Computed values

Compound, Symmetry, experiment, Method, Result
Y4CBiSb, No. 63, -, r2SCAN+rVV10, on-site magnetic moment m_C -0.05 μB
calcium stannate, No. 161, CaSnO3 (Pm-3m): volume 10.97 Å³/atom (diffraction), r²SCAN, atomic volume 12.6 Å3/atom
K2AuAt, No. 11, -, r2SCAN+rVV10, effective mass of electrons 0.56 m0
Hf2Ti3Bi2, No. 12, -, r²SCAN, "plasma frequency 1.30 eV; rms band velocity at the Fermi level 1.70 ×10⁵ m/s; bulk resistivity × electron mean free path 54.9 ×10⁻¹⁶ Ω m²; ħω_p,min 1.21 eV; ħω_p (max) 1.41 eV; resistivity–mean free path product along the best axis 45.0 ×10⁻¹⁶ Ω m²"
CaAg2NpS4, No. 119, -, r2SCAN shifted to the HSE06 gap, refractive index at 589 nm (E ⊥ c) 2.75; refractive index along the c axis at 589 nm 2.76
Mn2Ga, Pnma, -, r²SCAN, stiffness matrix element C44 89.8 GPa; stiffness matrix element C55 27.0 GPa; stiffness matrix element C66 72.5 GPa
C12H9Br2O4P, No. 7, -, r2SCAN+rVV10, effective mass of electrons 8.00 m0
BaAlInO4, No. 173, -, LDA, effective mass of electrons 0.40 m0
V2SiO5, No. 141, -, HSE, "calculated smallest direct band-gap energy Eg,dir 3.09 eV; ρ_calc 3.91 g/cc; E_hull (compound itself excluded from the hull) -15 meV per atom"
MnPtZn, No. 44, -, r²SCAN, "Mn 3d electron count per atom (filled states) 5.6; manganese 3d band centre (filled states only, Fermi level at zero) -3.34 eV; Pt 5d electron count per atom (filled states) 9.2; platinum 5d band centre (filled states only, Fermi level at zero) -3.83 eV; Zn 3d electron count per atom (filled states) 10; zinc 3d band centre (filled states only, Fermi level at zero) -7.73 eV"
CaRh2GaGe, No. 129, -, r²SCAN, bulk modulus 125 GPa
Tl3FeF6, P21/c, -, r2SCAN+U, electron DOS effective mass 29 m0; effective density of states in the conduction band at room temperature 4e+21 per cm³; CB1–CB2 separation within the CBM spin channel 0.00 eV; mh* 2.5 m0; density-of-states mass md* for holes 3.3 m0; effective density of states for holes at room temperature 1.5e+20 per cm³
VNiSi, No. 129, -, r²SCAN, calculated energy gap 0.00 eV
Cs3B6H12S4Br, No. 186, -, r2SCAN shifted to the HSE06 gap, n(0) 1.77; high-frequency dielectric constant 3.14; optical constant n at 589 nm 1.80; birefringence in the long-wavelength limit 0.007; birefringence (λ = 589 nm) 0.008; Abbe no. 38
Ca2MgRuO6, P21/c, -, r²SCAN, stiffness matrix element C11 236 GPa; stiffness matrix element C12 105 GPa; stiffness matrix element C13 101 GPa; stiffness matrix element C22 236 GPa; stiffness matrix element C23 101 GPa; stiffness matrix element C33 250 GPa
PbZrO3(001) (Pbam) grown on ZnTe(100) (F-43m), -, -, r2SCAN+rVV10 with HSE06 band edges, band offset VBM(film) − VBM(substrate) -1.41 eV; band offset CBM(film) − CBM(substrate) 0.0861 eV